First-principles data

Compound & Symmetry & Theory & V/N [Å³/atom] & expt. \\
\hline
ordered PdSe$_{0.5}$S$_{0.5}$ & P4$_2$, no. 77 & r²SCAN & 19 & - \\
GaMgTm & P$\bar{6}$2m, no. 189 & r²SCAN & 22 & volume 21.75 Å³/atom (diffraction) \\